Computed values

According to HSE06, hexagonal LaZnGe [P-6m2, hexagonal] has an atomic volume of 23.3 A^3/atom. According to r2SCAN+rVV10, monoclinic VSe4 [C2/c, monoclinic] (remark: may be too low, without LO-TO splitting) has a highest lattice vibrational frequency of 343 1/cm. At the HSE06 level, a pair made of a Ca atom occupying a Zr lattice site and a Ti atom occupying a Zr lattice site in monoclinic ZrO2 [P21/c, monoclinic] (remark: the host may rearrange around Ca_Zr–Ti_Zr(0)) shows a magnetic moment (q = 0) of 0 μ_B. At the r2SCAN+U level, the (10-11) surface of BaMn2F6 [P-31m] (ending in F over F and Mn) shows an energy of filled surface states above the top of the valence band of 0.19 eV and a half the trace of the surface stress tensor (tensile positive) of 0.6 N/m. When InBiS3 (Pnma) is measured, the band gap is 1.3 eV (film, 500 nm, optical absorption). According to r2SCAN+D3(BJ), InBiS3 [C2/m] has a calculated electronic band gap of 1.62 eV. At the r2SCAN+rVV10 with HSE06 band edges level, rhombohedral NaLuS2(0001) covered by orthorhombic InVO4(010) shows a valence-band offset (InVO4 minus NaLuS2) of -3.90 eV and a conduction-band offset (InVO4 minus NaLuS2) of -2.50 eV. According to r2SCAN+rVV10 with HSE06 band edges, chalcopyrite MgGeAs2(100) covered by cubic ZrO2(111) has a valence-band offset (ZrO2 minus MgGeAs2) of -3.29 eV and a conduction-band offset (ZrO2 minus MgGeAs2) of 0.188 eV. At the r2SCAN+rVV10 shifted to the HSE06 gap level, Ge2SiS4 [P21/c] shows a n_∞ of 2.58, a clamped-ion dielectric permittivity ε(∞) of 6.64, a n(589 nm) of 2.76, a long-wavelength refractive-index anisotropy of 0.117, a double refraction for 589 nm light of 0.131 and an Abbe number V_d of 11. According to r2SCAN+rVV10 and r2SCAN, hexagonal BaZnOTe [P63mc, hexagonal] has a Raman shift of the strongest line of 284 1/cm, an area % of the strongest Raman peak of 45, a Raman efficiency of the strongest peak of 360 ×10⁻⁹ per cm per sr, a total Raman scattering efficiency of 800 ×10⁻⁹ per cm per sr and a mean ε_∞ of 5.72. According to r2SCAN with HSE06 band edges, Al on Si's site in Cd2Si2AsP3 [C2] has a transition level ε(0/-) measured from the VBM of 0.03 eV and a transition level ε(0/-) measured down from the CBM of 1.88 eV. At the r²SCAN level, NaAg5Cl6 [C2/m] shows an average electron effective mass of 0.32 mₑ. At the PBEsol level, cubic RhRuAl2 [Fm-3m, cubic] shows a formation energy of -0.90 eV per atom. At the r²SCAN level, Ca6Sn2NF [Fm-3m] shows a mean longitudinal optical phonon energy of 26 meV. At the r²SCAN level, monoclinic NaGeNbO5 [P21/c, monoclinic] (temp. 300 K) shows a phonon frequency below which 50% of the heat is carried of 57 1/cm and a phonon frequency below which 90% of the heat is carried of 299 1/cm. At the HSE06 level, NaTlMg2Cl8 [P2/m] shows a calculated E_g (direct) of 3.01 eV, a calculated band-gap energy (incl. SOC) of 2.91 eV and a calculated smallest direct gap including spin–orbit coupling (SOC) of 3.00 eV. At the r²SCAN level, tetragonal MgZnSi2P4 [I-4, tetragonal] shows an average electron effective mass of 0.36 mₑ.